Simulation summary

Calculations on monoclinic Ga$_2$Al$_3$AsSb$_4$ [Cm] (ε_[010] = -2%, uniaxial) with r²SCAN yield an atomic volume of 27.6 Å³/atom.
With r²SCAN, we obtain for tetragonal Ca$_2$Rh$_5$GaP$_2$ [P4/mbm] an atomic volume of 15.6 Å³/atom.
Calculations on CaI4 [P-1] with r2SCAN+rVV10 yield an atomic volume of 39.6 Å³/atom.
Calculations on orthorhombic Y$_3$As$_2$Se [Immm] with r²SCAN yield an atomic volume of 24.4 Å³/atom.
Calculations on La2Rh2Cu [C2/c] with r²SCAN yield an atomic volume of 21.3 Å³/atom.
Calculations on orthorhombic Ba$_3$AuAl$_4$ [Pmmn] with r²SCAN yield an atomic volume of 31.9 Å³/atom.
With r2SCAN+rVV10, we obtain for orthorhombic Ba$_2$SrThTe$_7$ [Imm2] an atomic volume of 37.4 Å³/atom.
Calculations on tetragonal Y$_2$Rh$_2$Ag [P4/mbm] with r²SCAN yield an atomic volume of 20.3 Å³/atom.
With r2SCAN+rVV10, we obtain for cubic Fr$_2$KLaI$_6$ [Fm-3m] an atomic volume of 52.3 Å³/atom.
With r2SCAN+D3(BJ), we obtain for OsHI6 [C2/m] (at 2 GPa) an atomic volume of 29.0 Å³/atom.
Calculations on sphalerite ZnTe (ε_[001] = +1.2%, uniaxial) with LDA yield an atomic volume of 26.7 Å³/atom. In the lab, unstrained ZnTe (F-43m) shows a volume of 28.22 Å³/atom (diffraction).
Calculations on Zr3VO [Pm-3m] with r²SCAN yield an atomic volume of 17.6 Å³/atom.
Calculations on orthorhombic Ag$_3$Zn$_2$ [Immm] with r²SCAN yield an atomic volume of 15.9 Å³/atom.
Calculations on rhombohedral RbCaCl$_3$ [R3c] with PET-OMat-S+D3(BJ) (machine-learned potential) yield an atomic volume of 30.0 Å³/atom.
Calculations on orthorhombic Ni$_2$InAs [Pbcm] with r²SCAN yield an atomic volume of 15.4 Å³/atom.
With r²SCAN, we obtain for tetragonal LaY$_3$Ag$_4$O$_4$ [I4mm] an atomic volume of 19.1 Å³/atom.